Simulation summary

Task: estimate the rVV10 result for ferroelectric sodium nitrite.
Answer: volume 13 A^3/atom
Experimentally, NaNO2 (Imm2) has a volume of 13.00 Å³/atom (30 K, diffraction).

Q: What does HSE06 give for tetragonal Ba2Sr2Zn in P4/mmm, no. 123?
A: The DOS near EF (about ±0.2 eV) is 1.096 states/eV per atom.

Q: What does r2SCAN give for rhombohedral KPmO2 in R-3m, no. 166?
A: The volume is 17 A^3/atom.

Task: estimate the r2SCAN result for tetragonal ScMgGa2 in P4/mmm, no. 123.
Answer: orbital-resolved DOS at EF for Sc 3d (eV⁻¹ per Sc atom) 0.54, orbital-resolved DOS at EF for Ga 4s (eV⁻¹ per Ga atom) 0.028 and orbital-resolved DOS at EF for Ga 4p (eV⁻¹ per Ga atom) 0.19

Q: What does r2SCAN with HSE06's shift give for non-crystalline Ge19S22Se47Te12 (remark: a learned potential made the glass)?
A: The index of refraction (n) for 1550 nm light is 2.513.

Task: estimate the r2SCAN+U result for a configurationally random alloy of Y0.75La0.25CoO3 in Pnma, no. 62.
Answer: volume 11 A^3/atom

Q: What does r2SCAN+rVV10 with HSE06 band edges give for P-4m2 AlGaAs2(100) [zincblende (110)] on F-43m BAs(110)?
A: The valence band offset of AlGaAs2 with respect to BAs is -0.54 eV and the conduction band offset of AlGaAs2 with respect to BAs is -0.54 eV.

Task: estimate the r2SCAN result for Y3Zn9Al2 in Immm.
Answer: lightness in the CIE L*a*b* color space 80, CIE 1976 a* coordinate -1, b* 1 and CIELAB chroma C* 1